First-principles data

CaO12S3Zr in R3c, #161 was studied in r2SCAN meta-GGA, where its gap slope with pressure equals 70.9 meV/GPa, its theoretical gap slope with log volume equals -5.25 eV, its theoretical least direct gap slope with log volume equals -5.33 eV and its hydrostatic bulk modulus equals 74.0 GPa. Within r2SCAN+rVV10, AuS2O6F2 in P-1 is found to have a gap slope with pressure of -6.9 meV/GPa, a theoretical gap slope with log volume of 0.10 eV, a theoretical least direct gap slope with log volume of 0.06 eV, a log moment slope with log volume of 0.00 and a hydrostatic bulk modulus of 14.5 GPa. Within r2SCAN meta-GGA, AuMgO2 in P-1, #2 is found to have a gap slope with pressure of -5.4 meV/GPa, a theoretical gap slope with log volume of 0.69 eV, a theoretical least direct gap slope with log volume of 0.43 eV and a hydrostatic bulk modulus of 128 GPa. GeO6RuSr in P-31c, #163 was studied in r2SCAN meta-GGA, where its gap slope with pressure equals -6.0 meV/GPa, its theoretical gap slope with log volume equals 0.58 eV, its theoretical least direct gap slope with log volume equals 0.56 eV, its log moment slope with log volume equals 0.09 and its hydrostatic bulk modulus equals 95.9 GPa. Fe2SiZr in Fm-3m, #225 was studied in r2SCAN meta-GGA, where its gap slope with pressure equals 4.8 meV/GPa, its theoretical gap slope with log volume equals -1.05 eV and its hydrostatic bulk modulus equals 219 GPa. bismuth sulfide (Bi2S3) in R-3m, #166 was studied in r2SCAN+rVV10, where its gap slope with pressure equals -141 meV/GPa, its theoretical gap slope with log volume equals 4.38 eV, its theoretical least direct gap slope with log volume equals 4.38 eV and its hydrostatic bulk modulus equals 31.1 GPa. In experiments on Bi2S3 (Pnma), the bulk modulus is 36.6 GPa (pressure-volume equation of state). AlO6Sr2V in Fm-3m, #225 was studied in r2SCAN meta-GGA, where its gap slope with pressure equals 8.4 meV/GPa, its theoretical gap slope with log volume equals -1.61 eV, its theoretical least direct gap slope with log volume equals -1.78 eV and its hydrostatic bulk modulus equals 191 GPa. Within r2SCAN+U, VB4O7 in Cmcm is found to have a gap slope with pressure of -1.6 meV/GPa, a theoretical gap slope with log volume of 0.33 eV, a theoretical least direct gap slope with log volume of 0.51 eV, a log moment slope with log volume of 0.02 and a hydrostatic bulk modulus of 214 GPa.